First-principles data

crystal & symmetry & experimental value & theory & result \\
\hline
Ga3PdCo2 & P4/mmm & - & DFT (r2SCAN) & DOS(EF) 0.35 per eV per atom \\
magnesiocoulsonite (V2MgO4) & - & - & DFT (r2SCAN) & enthalpy of formation -2.77 eV/atom \\
Co7CuN2 & P4/mmm & - & DFT (r2SCAN) & crystal density 8.171 g/cm3; average distance from each atom to its closest neighbor 2.004 angstrom; lattice parameter a 3.720 angstrom; lattice constant c 7.404 angstrom; average distance from the Co site to the atoms in its nearest-neighbour shell 2.227 angstrom \\
boron suboxide & R-3m & a = 5.367, c = 12.325 Å & vdW-DF-cx & lattice parameter a 5.390 angstrom; lattice constant c 12.306 angstrom \\
barium chloroiodide & Pnma & - & r²SCAN+rVV10 & me* 0.52 mₑ \\
sodium hexafluoroantimonate & Fm-3m & - & DFT (r2SCAN) & Pugh's ratio B/G 2.39; longitudinal elastic wave velocity (vl) 3.65 km/s; shear wave velocity 1.89 km/s; average speed of sound 2.12 km/s; Debye characteristic temperature 240 K; theoretical minimum κL 0.60 W/(m·K) \\
Rh3Bi2S2 & C2/m & - & DFT (r2SCAN) & DOS(EF) 0.30 per eV per atom \\
InBa3S4Cl & I4/mcm & volume = 27.93 Å³/atom (296 K, diffraction) & DFT-PBEsol & cell volume per atom 27.1 Å³ per atom \\